DFT results

compound & symmetry & system & functional & remark & result & measured \\
\hline
ScPtZn & P63/mmc & - & DFT (r2SCAN) & - & formation energy per atom -0.92 eV/atom & - \\
Rb2Na9LiO6 & Pm & - & hybrid DFT (HSE06) & - & calculated band gap 3.19 eV & - \\
orthorhombic Ag2SrSnSe4 & I222, orthorhombic & - & hybrid DFT (HSE06) & - & calculated direct band gap 1.26 eV; mass per unit volume 5.56 g/cm³; formation energy ΔE_cp relative to the most competing phases 10 meV atom⁻¹ & - \\
orthorhombic FeTeSe & Pmn21, orthorhombic & - & hybrid DFT (HSE06) & - & calculated band gap 1.32 eV & - \\
monoclinic BBO & C2, monoclinic & - & r²SCAN+rVV10 & - & static ε_r 6.6 & BaB2O4 (β, R3c): static permittivity = 8.1 (along c, constant stress) \\
B2NAs & P-4m2 & +2% biaxial strain in the (001) plane & DFT (PBEsol) & - & K_0 183 GPa & - \\
hexagonal Ag2In & P63/mmc, hexagonal & - & DFT (PBE) & - & lattice parameter a 4.836 Å; c 5.857 Å; mass per unit volume 9.253 g/cm³; mean nearest-neighbour (NN) spacing 2.838 Å; shortest In–neighbor distance in the first coordination shell 2.792 Å; longest In bond length in the first coordination shell 3.153 Å & - \\
trigonal YScGaN3 & P3m1, trigonal & - & DFT (PBEsol) & - & K_0 195 GPa & - \\
tetragonal CoRh2Pt2 & I4/mmm, tetragonal & - & DFT (r2SCAN) & the magnetic order is undecided & highest magnetic moment on any atom 2.23 μB; net magnetization 0.00 T; absolute spin polarisation at the Fermi level 0.0 %; energy by which FM order is favored over the best competing order -3.3 meV per magnetic atom & - \\
monoclinic Ga2Al3NP4 & Cm, monoclinic & (010) facet, 3.7 Å film & HSE06@PBE & - & calculated minimum direct energy gap 3.133 eV & - \\
tetragonal PbCu2S2 & I4/mmm, tetragonal & - & DFT (r2SCAN) & - & volume per atom 17.9 Å³ per atom & - \\
trigonal BeZnS2 & P3m1, trigonal & - & HSE06@PBE & - & calculated minimum direct energy gap 4.485 eV & - \\
w-aluminum nitride & - & at 6 GPa & DFT (PBE) & - & volume per atom 10.4 Å³ per atom & AlN (P63mc) at ambient pressure: volume = 10.43 Å³/atom (diffraction) \\
monoclinic FrUTaO6 & P2/c, monoclinic & temperature: 300 & DFT (PBEsol) & - & κ_L in the highest-conductivity direction (BTE, PBEsol, 300 K) 1.34 W/m-K; average κ_L at 300 K without isotope scattering (PBEsol, phonon BTE) 1.29 W/m-K; 4ph share of the total scattering rate of heat-carrying phonons in a PBEsol phonon BTE calculation at 300 K 15 %; thermal-conductivity-weighted median phonon mean free path Λ_50 at 300 K (Boltzmann transport, PBEsol) 3.4 nm & - \\
Al2PSb & R-3m & - & DFT (LDA) & - & near-Fermi-level density of states (DOS, window half-width ≈ 0.2 eV) 0.362 states/eV per atom; Fermi velocity averaged over the Fermi surface 8.778 10⁵ m/s & - \\
tetragonal CaPd2As2 & I4/mmm, tetragonal & on the lattice of CaFe2As2 & DFT (LDA) & - & near-Fermi-level density of states (DOS, window half-width ≈ 0.2 eV) 0.403 states/eV per atom & - \\
rhombohedral potassium hexafluoroarsenate & - & - & DFT (r2SCAN) & without LO-TO splitting & ω_max(Γ) 671 cm-1 & highest zone-centre phonon = 703 cm⁻¹ (powder, infrared absorption) \\
trigonal ordered Ta0.5Nb0.5P & P3m1, trigonal & - & DFT (LDA) & doubtful & near-Fermi-level density of states (DOS, window half-width ≈ 0.2 eV) 0.401 states/eV per atom & - \\
rhombohedral AgPaF6 & R-3m, rhombohedral & - & DFT (r2SCAN) & - & mass per unit volume 5.96 g/cm³; formation energy ΔE_cp relative to the most competing phases 66 meV atom⁻¹; atomization energy per atom 5.07 eV/atom & - \\
hexagonal LiCaNi3In & P63mc, hexagonal & - & DFT (PBE) & - & mass per unit volume 5.71 g/cm³; formation energy ΔE_cp relative to the most competing phases 64 meV atom⁻¹; atomization energy per atom 3.51 eV/atom; total DOS at the Fermi energy 0.63 per eV per atom & - \\
cubic RbPaS3 & Pm-3m, cubic & - & DFT (r2SCAN) & - & average sound velocity v_m 2.88 km/s; maximum speed of sound in any direction 5.74 km/s; lowest elastic wave velocity along any direction 2.10 km/s; longitudinal acoustic impedance of the polycrystalline aggregate 23.0 MRayl; minimum lattice thermal conductivity at 300 K (Cahill model) 0.57 W/m-K & - \\
CaCuZn3Al & P-6m2 & - & DFT (PBEsol) & - & magnetization M 0.00 μB/atom & - \\
trigonal USb2O6 & P-3m1, trigonal & - & r²SCAN+rVV10 & - & calculated direct band gap 1.49 eV & - \\
CdCl2 & R-3m & +2.4% uniaxial strain along [11-20] & PBE+D4 & - & calculated band gap 3.18 eV & unstrained CdCl2 (R-3m): band gap = 6.4 eV (single crystal, near-normal-incidence reflectance) \\